Ba2P2S6 (space group P21/c) | HSE06 | calculated energy band gap: 4.30 eV [experiment: band gap = 4.3 eV (powder, 295 K, UV-vis diffuse reflectance)]
C4H7CuNO5 (space group P21/c) | r²SCAN+rVV10 (remark: without LO-TO splitting) | highest phonon wavenumber at q = 0 (without LO–TO splitting): 3457 cm^-1